Formula & Space group & Case & Functional & Remark & Calculated VBM–CBM gap [eV] & lab value \\
\hline
ScMn₂Al₅ & I4/mmm, No. 139 & - & r2SCAN meta-GGA & - & 0.0 & - \\
Ga₂O₃ & R3m, No. 160 & - & r2SCAN meta-GGA & - & 2.7 & Ga2O3 (C2/m): band gap 4.8 eV (approximate) \\
Ag2CuPuCl8 & P-1 & - & HSE06 hybrid DFT & - & 1.4 & - \\
MgAsP & I2₁2₁2₁, No. 24 & 1:1 superlattice & DFT-LDA & - & 0.9 & - \\
Cd₂FeHgTe₄ & Pmm2, No. 25 & [010] axis strained by +2.25%, remaining dimensions unchanged & HSE06 hybrid DFT & - & 1.4 & - \\
L12 ZrPt3 & Pm-3m & - & HSE06 hybrid DFT & - & 0.0 & - \\
CSe₂ & P4₂/mnm, No. 136 & - & HSE12 & - & 3.5 & - \\
Pd(O₂)F₂ & P1̄, No. 2 & - & r2SCAN+rVV10 & - & 1.2 & - \\
BaHfN₂O₈ & P3̄m1, No. 164 & - & HSE06 hybrid DFT & - & 5.1 & - \\
SeI₂ & Fd3̄m, No. 227 & - & r2SCAN+rVV10 & - & 0.1 & - \\
S₂N₂ & P2₁/c, No. 14 & - & HSE06+D3 & - & 3.9 & - \\
AlGaF₆ & R3̄, No. 148 & - & EV93 & - & 7.0 & - \\
Cs₂PrBiS₄ & P2/m, No. 10 & - & HSE06 hybrid DFT & 4f levels left out & 2.6 & - \\
MnIn2AlO6 & R3 & - & DFT-LDA & - & 0.0 & - \\
MnAlPa₂O₈ & C2/m, No. 12 & - & HSE06 hybrid DFT & - & 3.3 & - \\
Sr₂CaMoO₆ & C2/m, No. 12 & - & HSE06 hybrid DFT & - & 3.8 & Sr2CaMoO6 (P21/c): band gap 2.7 eV (powder, diffuse reflectance) \\
C₁₄H₁₀O₂N₂Cl₂ & P1̄, No. 2 & - & HSE06 hybrid DFT & - & 2.6 & - \\
ScZrTi₂Sb₂ & I4mm, No. 107 & - & DFT-LDA & - & 0.0 & - \\
Ag₂CdSiSeTe₃ & Cm, No. 8 & -2.4% (100) biaxial strain & DFT (PBEsol) & - & 0.3 & - \\
TaTi3C4 & Cmmm & - & HSE06 hybrid DFT & - & 0.0 & - \\
GdFeO3-type BaZrS₃ & - & - & r2SCANh & - & 1.9 & band gap 1.96 eV (orthorhombic perovskite, single crystal, 80 K, photoluminescence) \\
CsNa₂P & R3̄m, No. 166 & using the CsNa₂As cell parameters & HSEsol & - & 0.8 & - \\
BaPt₂Sn₂ & C2/m, No. 12 & - & r2SCAN meta-GGA & - & 0.0 & - \\
CuTiO₃ & P1̄, No. 2 & - & r2SCAN+U & - & 1.9 & - \\